Computed values

With EAM (force field), we obtain for hcp silver (P6₃/mmc, No. 194) (remark: without LO-TO splitting) a highest Γ-point phonon frequency of 166 cm⁻¹.

With HSE06+D3(BJ), we obtain for silver antimony selenide (P3m1, No. 156) a computed band-gap energy of 0.7 eV. When AgSbSe2 (Fm-3m) is measured, the band gap is 0.58 eV (298 K).

With r2SCAN meta-GGA, we obtain for strontium aluminum fluoride (P2₁, No. 4) a density of 4.11 g/cm^3, an energy above the convex hull of competing phases of 20 meV atom⁻¹ and a cohesive energy of 5.43 eV/atom.

With r2SCAN meta-GGA, we obtain for NbTcSb (I4/mmm, No. 139) an average volume per atom of 19 Å³ per atom.

Calculations on MnZnGe (P4/nmm, No. 129) with r2SCAN meta-GGA yield a maximum local magnetic moment of 3.95 Bohr magnetons, a volume magnetization μ_0M of 0.00 T, an absolute spin polarisation at the Fermi level of 0.0 % and a magnetic energy difference ΔE = E_other − E_FM (lowest-energy other order) of -219 meV per magnetic atom.

With r2SCAN+rVV10, we obtain for CsCl-type thallium(I) iodide (Pm3̄m, No. 221) a computed band gap volume deformation potential of 3.64 eV, a pressure derivative of the band gap of -156.3 meV per GPa and a computed hydrostatic deformation potential of the lowest direct gap (dE_g^dir/dlnV) of 2.09 eV.

Calculations on Mg₂TeSe (Cm, No. 8) with DFT (PBEsol) yield a reciprocal of the direction-averaged inverse hole effective mass of 0.539 m0, a G_VRH of 12.41 GPa, a Young's modulus (Voigt–Reuss–Hill average) of 33.81 GPa, a maximum zone-centre phonon frequency ω_max of the modelled cell of 293.1 cm⁻¹, an energy of mixing ΔE_mix (reference states: MgTe and MgSe, both in space group P63mc) of 18.5 meV atom⁻¹ and a Poisson's ratio ν_H in the Hill approximation of 0.362.

Calculations on K₂TlAsS₃ (P2₁3, No. 198) with r2SCAN+rVV10 yield a total magnetic moment per atom of 0.0 μ_B/atom.

Calculations on ThIrBeSi₂ (I4mm, No. 107) with r2SCAN+rVV10 yield a density of 9.74 g/cm^3, a cohesive energy of 6.25 eV/atom and a density of states at the Fermi level of 0.278 per eV per atom.

Calculations on CsSr₂AsI₂ (P6̄m2, No. 187) with PET-MAD-S 1.6 (machine-learned potential) yield a lowest optical-branch frequency at the BZ center (negative for an imaginary mode) of 40.80 cm⁻¹.

With DD-r2SCANH with spin-orbit coupling, we obtain for SrCaO₂ (R3̄m, No. 166) a computed band-gap energy of 6.3 eV.

With DFT (PBEsol), we obtain for hcp lanthanum (P6₃/mmc, No. 194) a bulk modulus B of 27 GPa. Experimentally, La (hexagonal, P63/mmc) has a bulk modulus of 28 GPa.

Calculations on Bi₄PO₄Br (C2/m, No. 12) with DFT (PBE) yield a reciprocal of the direction-averaged inverse hole effective mass of 0.570 m0.

With perturbation theory (r2SCAN), we obtain for CuZn₂AlS₄ (I4̄2m, No. 121) (temperature: 300, bands: hse06, carriers: holes, doping: 19) an ε_inf specified in the AMSET settings of 5.7.

With DFT (PBE), we obtain for CeCo2B6 (Immm) a density of 6.62 g/cm^3, an energy above the convex hull of competing phases of 31 meV atom⁻¹, a cohesive energy of 6.27 eV/atom and a density of states at the Fermi level of 0.75 per eV per atom.

With a learned potential, Reuss's bound at 300 K, on a structure that the potential relaxed and DFT didn't, we obtain for MgPd₆CuB (F4̄3m, No. 216) a Reuss bulk modulus at 300 K from a machine-learning interatomic potential of 158.5 GPa.

Calculations on antifluorite dipotassium oxide (Fm3̄m, No. 225) with a calculation of effective masses (r2SCAN on HSE06's structure, without spin-orbit coupling) yield a hole effective mass in the lightest direction of 5.71 m0, a highest hole effective mass in any crystal direction of 5.71 m0, a vertical energy spacing from the valence band edge to the next band below of 0.00 eV, a smallest vertical gap to the next band up among states near the conduction band edge of 3.66 eV and a minimum energy spacing between the highest and second-highest valence bands near the band edge of 0.00 eV.

Calculations on SnZnTe2 (P-6m2) with PW91 yield a computed band-gap energy of 0.7 eV.

With DFT (PBEsol), we obtain for CaC₆ (Pm3̄m, No. 221) a lowest optical-branch frequency at the BZ center (negative for an imaginary mode) of -821.8 cm⁻¹.

Calculations on CaCu5-type ThFe₅ with r2SCAN meta-GGA yield a density of 9.27 g/cm^3, an energy above the convex hull of competing phases of 17 meV atom⁻¹, a cohesive energy of 4.86 eV/atom and a density of states at the Fermi level of 0.70 per eV per atom.

Calculations on TlGe₂IBr₄ (I4/mcm, No. 140) with r2SCAN meta-GGA yield a density of 4.93 g/cm^3, an energy above the convex hull of competing phases of 36 meV atom⁻¹ and a cohesive energy of 2.67 eV/atom.

With r2SCAN meta-GGA, we obtain for TlSO₃Cl (P3̄m1, No. 164) a heat of formation of -1.2 eV/atom.

With DFT (PBE), we obtain for AuIrF₇ (Imma, No. 74) a density of 4.67 g/cm^3, an energy above the convex hull of competing phases of 37 meV atom⁻¹, a cohesive energy of 3.34 eV/atom and a density of states at the Fermi level of 0.22 per eV per atom.

With DFT (PBEsol), we obtain for zinc-blende boron phosphide (F4̄3m, No. 216) (-0.5% uniaxial deformation along [110]) (remark: without LO-TO splitting) a highest Γ-point phonon frequency of 816 cm⁻¹. Experimentally, unstrained BP (zinc blende, F-43m) has a highest zone-centre phonon of 794 cm⁻¹ (300 K, Raman scattering).

Calculations on NbZn2 (Fd-3m) with DFT (PBE) yield an average volume per atom of 15 Å³ per atom. In the lab, NbZn2 (P63/mmc) shows a volume of 15.02 Å³/atom (diffraction).

With a fit to the RPA's screening (on r2SCAN's bands), we obtain for Cs3Pb2I2Br5 (I4/mmm) an inverse screening length of 1.08 Å⁻¹.

With r2SCAN+D3(BJ), we obtain for NbW₃Se₈ (Pm, No. 6) a mean Se–neighbor distance (3 nearest neighbors) of 2.578 Å.

With r2SCAN meta-GGA, we obtain for CrNi₆Si (P4/mmm, No. 123) a density of 8.35 g/cm^3, an energy above the convex hull of competing phases of 48 meV atom⁻¹, a cohesive energy of 4.68 eV/atom and a density of states at the Fermi level of 0.95 per eV per atom.

With optB86b-vdW, we obtain for AsSBr (Ama2, No. 40) a density of 3.46 g/cm^3.

With r2SCAN+U, we obtain for Cs3Co2O5 (P1) a maximum local magnetic moment of 2.89 Bohr magnetons, a volume magnetization μ_0M of 0.06 T and a magnetic energy difference ΔE = E_other − E_FM (lowest-energy other order) of -248.4 meV per magnetic atom.

With r2SCAN+rVV10, we obtain for CsTlTe (R3m) a heat of formation of -0.8 eV/atom.

With r2SCAN+rVV10, we obtain for CdP₂H₆I₂ (Imma, No. 74) a heat of formation of -0.2 eV/atom.